Formula	Space group	System	experiment	Theory	Result
ordered Cd0.75Mg0.25Te	P-4m2	-	-	PET-OMAD-S (machine-learned potential)	bulk modulus 39 GPa
K2NiO2	I4/mmm	-	-	r2SCAN+U	average QTAIM atomic volume of K 20.3 Å³; average QTAIM atomic volume of Ni 21.2 Å³; average QTAIM atomic volume of O 18.3 Å³
CsHg2MnBr8	P-1	-	-	r2SCAN+U+rVV10	absolute value of the spin moment μ_S at the Mn site (SOC included) 3.98 μ_B; total spin magnetization with SOC 4.01 μB per formula unit
Sr2Ag3RuO6	C2/m	-	-	r²SCAN	average volume per atom 16.6 A^3/atom
LaLuS2	R-3m	-	-	SOGGA	product of resistivity and electron mean free path in the ab plane 14.03 10⁻¹⁶ Ω m²; ρλ product along [001] 15.51 10⁻¹⁶ Ω m²
La3Te5	P63/mcm	-	-	r2SCAN+rVV10	average volume per atom 32.7 A^3/atom
Gd2OSe2	Pnma	-	volume 22.22 Å³/atom (153 K, diffraction)	r²SCAN	average volume per atom 22.7 A^3/atom
Ba4CaMn2MoO12	R3m	at 300 K	-	r2SCAN+U	κ_ph 1.3 W/m-K; lattice thermal conductivity without isotope scattering 1.3 W/m-K; lattice contribution to the thermal conductivity with 100 nm grains 1.2 W/m-K; phonon thermal diffusivity 0.56 mm²/s; C_V 2.30 MJ/(m³ K); heat-capacity-weighted anharmonic phonon linewidth as a percentage of frequency 4.0